DFT-LDA run on 1T-niobium ditelluride (No. 164) finished: DOS near EF (about ±0.2 eV) = 0.640 states/eV per atom, average Fermi velocity = 4.602 10⁵ m/s
r2SCAN meta-GGA run on CrPt3 (No. 139) finished: DOS near EF (about ±0.2 eV) = 1.314 states/eV per atom, spin polarisation near the Fermi level = 43.76 %, maximum site-projected spin moment = 3.172 μ_B [measured: CrPt3 (Pm-3m): ordered moment 2.88 μB (for Cr, polarized neutron diffraction)]
revTPSS run on Ge3C (No. 160) finished: DOS near EF (about ±0.2 eV) = 0.158 states/eV per atom, average Fermi velocity = 4.644 10⁵ m/s
r2SCAN-L run on AuCuAl (No. 156) finished: DOS near EF (about ±0.2 eV) = 0.259 states/eV per atom, average Fermi velocity = 10.24 10⁵ m/s
HLE17 run on hexagonal titanium diboride, shear strain of +1.12% between the [1-100] and [11-20] directions finished: DOS near EF (about ±0.2 eV) = 0.152 states/eV per atom, average Fermi velocity = 3.947 10⁵ m/s
r2SCAN meta-GGA run on Pd5CuP (No. 123) finished: DOS near EF (about ±0.2 eV) = 0.463 states/eV per atom
r2SCAN+SOC run on ZrVRu2 (No. 123) finished: DOS near EF (about ±0.2 eV) = 1.161 states/eV per atom, average Fermi velocity = 2.363 10⁵ m/s
r2SCAN meta-GGA run on NiAl4Si (No. 123) finished: DOS near EF (about ±0.2 eV) = 0.294 states/eV per atom
GGA-PBEsol run on CeCo3B2 (No. 191), biaxial ε∥ = +1%, (0001) plane finished: DOS near EF (about ±0.2 eV) = 0.602 states/eV per atom, strain-induced change in total energy = 2.300 meV atom⁻¹, average in-plane stress (tensile positive) = 3.221 GPa
rMS-RPBEl run on VIr (No. 123), lattice parameters set to VNi values finished: DOS near EF (about ±0.2 eV) = 0.888 states/eV per atom, average Fermi velocity = 5.812 10⁵ m/s
vdW-DF3-opt1 run on Sc2O (No. 164) finished: DOS near EF (about ±0.2 eV) = 0.983 states/eV per atom, average Fermi velocity = 2.360 10⁵ m/s
DFT-LDA run on BaCo2SbAs (No. 107) finished: DOS near EF (about ±0.2 eV) = 0.916 states/eV per atom
vdW-DF-C09 run on In4C3 (No. 166) finished: DOS near EF (about ±0.2 eV) = 0.055 states/eV per atom
r2SCAN+SOC run on RuCu2Al6 (No. 164), (0001) surface plane, t_film = 10.2 Å finished: DOS near EF (about ±0.2 eV) = 0.430 states/eV per atom
DFT-LDA run on Cu3GeS4 (No. 121) finished: DOS near EF (about ±0.2 eV) = 0.497 states/eV per atom
r2SCAN meta-GGA run on As3O4I (No. 123) finished: DOS near EF (about ±0.2 eV) = 0.048 states/eV per atom